{"compound": "layered perovskite K₂NiF₄", "method": "r2SCAN+U", "calculated smallest direct gap [eV]": 5.27}
{"compound": "Zn2MnI6", "space_group": "C2/m", "method": "r2SCAN+U+rVV10 shifted to the HSE06 gap", "principal refractive index at 589 nm (5° from a)": 2.18, "refractive index n along [010] at λ = 589 nm": 2.23, "refractive index approximately perpendicular to (001) at a wavelength of 589 nm": 2.28}
{"compound": "BaGe(BO₃)₂", "space_group": "#148", "method": "r2SCAN", "εs": 9.7}
{"compound": "amorphous Ge37Sb19Se44", "method": "r2SCAN+rVV10", "remark": "a learned potential made the glass", "volumetric mass density [g/cm^3]": 5.02}
{"compound": "SrNi₄C₂", "space_group": "#65", "method": "r2SCAN", "unscreened plasma energy of the conduction electrons [eV]": 3.26, "minimum Drude plasma frequency over polarization directions [eV]": 2.17, "energy of the lowest plasmon mode [eV]": 14.33, "opaque-surface solar absorptance α_sol [%]": 46, "luminous transmittance of a 10 nm thick film [%]": 31, "energy width ΔE of the hyperbolic window [eV]": 0.00}
{"compound": "CaHgSe2", "space_group": "R-3m", "method": "r2SCAN", "volume per atom [Å³ per atom]": 25.3}
{"compound": "TiFe₂Pt₉", "space_group": "#123", "method": "r2SCAN", "number of electrons in occupied 3d states per Ti atom": 2.8, "mean energy of the filled titanium 3d states measured from the Fermi level [eV]": -3.11, "number of electrons in occupied 3d states per Fe atom": 6.3, "mean energy of the filled iron 3d states measured from the Fermi level [eV]": -4.24, "number of electrons in occupied 5d states per Pt atom": 9.0, "mean energy of the filled platinum 5d states measured from the Fermi level [eV]": -3.74}
{"compound": "AsSe2", "space_group": "C2/m", "system": "(31-2) surface, ending in Se over Se and Se, from the bulk band edges", "method": "r2SCAN+rVV10", "conduction band minimum below the vacuum level [eV]": 4.23}
{"compound": "Pb₂VO(PO₄)₂", "space_group": "#14", "measured": "ordered moment 0.68 μB (monoclinic layered vanadophosphate, for V, 1.5 K, single crystal neutron diffraction)", "method": "r2SCAN+U", "maximum sphere-projected spin moment [μB]": 0.72, "energy difference E_non-AM − EAM between the most stable non-altermagnetic and altermagnetic orders [meV per magnetic atom]": -0.1}
{"compound": "amorphous (Ta₂O₅)₀.₇₈₆(ZrO₂)₀.₂₁₄", "method": "r2SCAN+rVV10", "remark": "a learned potential made the glass; this method failed its lab check; its conductivities tend to be low", "Allen–Feldman thermal conductivity κAF at room temperature [W/(m K)]": 0.696, "thermal diffusivity D at room temperature [mm²/s]": 0.312}
{"compound": "trigonal KLiSO₄", "measured": "KLiSO4 (P63): density 2.393 g/cm³ (293 K)", "method": "r2SCAN", "E above hull [meV/atom]": 0.0, "atomization energy per atom [eV atom⁻¹]": 4.45, "crystal density [g/cm^3]": 2.40}
{"compound": "Cu2Sb", "space_group": "P4/nmm", "system": "holes", "method": "r2SCAN+SOC", "remark": "The undoped crystal's own electrons and holes change the coefficient by 10 μV/K or more up to 10²¹ per cm³ at 300 K, up to 10²¹ at 600 K and up to 10²¹ at 900 K, and the second set's often at heavier doping and lower temperature too. Those values hang on the overlap, and on giving electrons and holes the same relaxation time. r2SCAN can close a real gap", "S at carrier concentration 1e+18 cm⁻³ and T = 600 K [uV/K]": 3, "S at carrier concentration 1e+19 cm⁻³ and T = 600 K [uV/K]": 3, "S at carrier concentration 1e+20 cm⁻³ and T = 600 K [uV/K]": 3, "S at carrier concentration 1e+21 cm⁻³ and T = 600 K [uV/K]": 3}
{"compound": "Im3̄m Cr(100) grown on P2₁3 RuSi(100)", "method": "r2SCAN+rVV10", "minimum interfacial distance [Å]": 2.41, "interface dipole (ID) [eV]": -0.908}
{"compound": "BaCu₃Pd₄O₁₂", "space_group": "#204", "method": "r2SCAN+U", "Cu magnetic moment [μB]": 0.63, "Pd magnetic moment [μB]": 0.07, "O magnetic moment [μB]": 0.06}
{"compound": "GdAt₂Br", "space_group": "#12", "method": "r2SCAN+rVV10 shifted to the HSE06 gap", "n at 589 nm along the indicatrix axis 46° from the crystallographic c axis": 2.10, "refractive index n along [010] at λ = 589 nm": 2.13, "principal refractive index at 589 nm (27° from a)": 2.21}
{"compound": "Ca₅Ga₂As", "space_group": "#140", "method": "r2SCAN", "density of states at the Fermi energy [per eV per atom]": 0.48}
{"compound": "BaZrO₃", "space_group": "#148", "method": "r2SCAN", "electric field gradient (EFG) Vzz at barium nuclei [×10²¹ V/m²]": 1.99, "barium electric field gradient (EFG) asymmetry parameter": 0.00, "modulus of the barium nuclear quadrupole coupling e²Qq/h [MHz]": 11.4, "highest zero-field quadrupole resonance frequency of the Ba nuclei [MHz]": 5.68, "electric field gradient (EFG) Vzz at zirconium nuclei [×10²¹ V/m²]": -1.59, "zirconium electric field gradient (EFG) asymmetry parameter": 0.00}
{"compound": "LiBiPt2O4", "space_group": "P4/nmm", "method": "r2SCAN", "formation energy from the elements [eV atom⁻¹]": -1.14}
{"compound": "FrLi(NH₂)₂", "space_group": "#180", "method": "r2SCAN", "electric field gradient (EFG) Vzz at francium nuclei [×10²¹ V/m²]": 28.3, "francium electric field gradient (EFG) asymmetry parameter": 0.25, "electric field gradient (EFG) Vzz at lithium nuclei [×10²¹ V/m²]": 0.158, "lithium electric field gradient (EFG) asymmetry parameter": 0.62, "modulus of the lithium nuclear quadrupole coupling e²Qq/h [MHz]": 0.152, "highest zero-field quadrupole resonance frequency of the Li nuclei [MHz]": 0.081}
{"compound": "CaCd2Cl6", "space_group": "C2/m", "method": "HSE06", "calculated bandgap energy [eV]": 5.24}
{"compound": "D03 Fe₃Ga", "space_group": "#225", "measured": "ordered moment 1.5 μB (for Fe, 298 K, site A)", "method": "r2SCAN", "site magnetic moment (max.) [μB]": 2.71, "saturation magnetic polarisation Js [T]": 1.837, "magnitude of the spin polarisation P at the Fermi energy [%]": 72, "energy advantage of parallel spin alignment over the best alternative arrangement [meV per magnetic atom]": 113}
{"compound": "Mg₃₀CoNbO₃₂", "space_group": "#123", "method": "r2SCAN+U", "splitting between the top valence band and the next same-spin band [eV]": 0.00, "absolute energy difference between the majority- and minority-spin VBMs [eV]": 0.90}
{"compound": "corundum-type Ga₂O₃", "system": "(0001) facet, 6.7 Å film", "method": "r2SCAN", "surface energy per unit area [J m-2]": 1.19}
{"compound": "CuZn2AlTe4", "space_group": "I-42m", "method": "r2SCAN+rVV10 shifted to the HSE06 gap", "calculated blueshift of the absorption onset from the bandgap [eV]": 0.08, "direct optical absorption onset E_onset at 10 μm⁻¹ [eV]": 3.11, "linear absorption coefficient (direct transitions, 589 nm) [per μm]": 0.00, "ideal solar cell efficiency for a 0.5 μm thick absorber with direct absorption only [%]": 15.0}